BaPdInSn2 [I4mm] | SevenNet-l3i5 (machine-learned potential) (remark: without LO-TO splitting) | maximum zone-center phonon frequency (no LO-TO splitting) 146 cm-1
Rb2KMoF6 [Fm-3m] | r²SCAN+U (remark: has imaginary modes; without LO-TO splitting) | maximum zone-center phonon frequency (no LO-TO splitting) 546 cm-1
CsLi2P [Pmmn] | DFT (PBEsol) (remark: without LO-TO splitting) | maximum zone-center phonon frequency (no LO-TO splitting) 471 cm-1
BiSbTe3 [Pmn21] | rVV10 (remark: without LO-TO splitting) | maximum zone-center phonon frequency (no LO-TO splitting) 153 cm-1; vs measured: BiSbTe3 (alloy, R-3m): highest zone-centre phonon = 155.5 cm⁻¹ (Raman)
V6O13 [Fmmm] | r²SCAN+U (remark: has imaginary modes; without LO-TO splitting) | maximum zone-center phonon frequency (no LO-TO splitting) 905 cm-1
monoclinic Cu2SiS3 [Cc], +3.6% strain applied along the [001] axis | r2SCAN meta-GGA (remark: without LO-TO splitting) | maximum zone-center phonon frequency (no LO-TO splitting) 548 cm-1
KGa3 [I-4m2] | r2SCAN meta-GGA (remark: without LO-TO splitting) | maximum zone-center phonon frequency (no LO-TO splitting) 284 cm-1
La2WN4 [Fddd] | r2SCAN meta-GGA (remark: without LO-TO splitting) | maximum zone-center phonon frequency (no LO-TO splitting) 913 cm-1
TaFe6In [P4/mmm] | PET-OMat-S (machine-learned potential) (remark: without LO-TO splitting) | maximum zone-center phonon frequency (no LO-TO splitting) 278 cm-1
FeSi2 [P4/mmm], -1% uniaxial strain along [001] | rVV10 (remark: without LO-TO splitting) | maximum zone-center phonon frequency (no LO-TO splitting) 549 cm-1
Hf2NbS5Te [P3m1] | rVV10 (remark: without LO-TO splitting) | maximum zone-center phonon frequency (no LO-TO splitting) 338 cm-1
beta-KBiP2Se6 | r²SCAN+rVV10 (remark: without LO-TO splitting) | maximum zone-center phonon frequency (no LO-TO splitting) 513 cm-1
Sc6WO12 [R-3] | r2SCAN meta-GGA (remark: without LO-TO splitting) | maximum zone-center phonon frequency (no LO-TO splitting) 835 cm-1
Mo8NbW [P-1], using the Mo8CrW cell parameters | PET-OMat-S (machine-learned potential) (remark: without LO-TO splitting) | maximum zone-center phonon frequency (no LO-TO splitting) 282 cm-1
Cs2LiLuCl6 [Fm-3m] | DFT (PBEsol) (remark: without LO-TO splitting) | maximum zone-center phonon frequency (no LO-TO splitting) 283 cm-1
Ba2OsH6 [Fm-3m] | WC (remark: without LO-TO splitting) | maximum zone-center phonon frequency (no LO-TO splitting) 1853 cm-1